First-principles data

GeMgN2 in I-42d; DFT-LDA; calculated E_gap 2.6 eV [measured: GeMgN2 (Pna21): band gap 4.28 eV (film, optical transmittance)]
Cs3NbO8 in I-42m; DFT-LDA (remark: doubtful); directionally averaged hole effective mass (harmonic mean) 4.845 m₀
Zr2Si in I4/mcm, Ge substituting for Si, 1 in 8; PET-OMat-S (machine-learned potential); energy of substitution 0.2 eV
MnO6ReSr2 in Fm-3m; r2SCAN+U; magnetic moment per atom 0.4 μ_B/atom [measured: MnO6ReSr2 (double perovskite, P21/c): saturation moment per atom 0.28 μB (4.2 K, at 5 T)]
Ca2MoO6Zn in R3; r2SCAN meta-GGA; magnetic moment per atom 0.0 μ_B/atom
LiNaO4W2 in C2/m; PET-OMat-S (machine-learned potential); GH 61.42 GPa; Young's modulus E in the Hill approximation 153.2 GPa
F6TiTl2 in Fm-3m; r2SCAN+rVV10; mass per unit volume 6.28 g/cm³; crystal binding energy relative to isolated atoms 4.65 eV atom⁻¹
Br3Ca2GdSi in P4/mmm; r2SCAN meta-GGA (remark: the magnetic order is undecided); highest magnetic moment on any atom 7.02 Bohr magnetons; magnetic polarization J 0.39 T; abs(P(EF)) 55 %; lowest energy among non-FM spin configurations, referenced to FM 1.7 meV per magnetic atom
GaGe2Br4Cl3 in P-1; r2SCAN+D4; magnetic moment per atom 0.0 μ_B/atom
Mn2WF7 in P-1; r2SCAN+U; mass per unit volume 5.33 g/cm³
Mn2CuCoGe2 in P-6m2; DFT (PBE); formation enthalpy -0.1 eV atom⁻¹
rock-salt AsPa; r2SCAN meta-GGA; mass per unit volume 10.52 g/cm³; decomposition energy (negative if stable) -170 meV per atom; crystal binding energy relative to isolated atoms 5.83 eV atom⁻¹; DOS at EF 0.82 per eV per atom
MgCuGa in F-43m; r2SCAN meta-GGA; magnetic moment per atom 0.0 μ_B/atom
wurtzite MgSe in P63mc, +2% biaxial strain in the (0001) plane; DFT (PBEsol); cell volume per atom 27 Å3/atom
wurtzite BN, +2% biaxial strain in the (10-10) plane; non-SCC DFTB (tight binding); lowest optical phonon frequency at Γ (imaginary shown as negative) 446.3 cm⁻¹
AlF8InK2 in P1; r2SCAN, of the electrons alone, at long wavelengths; refractive index 1.396; double refraction 0.011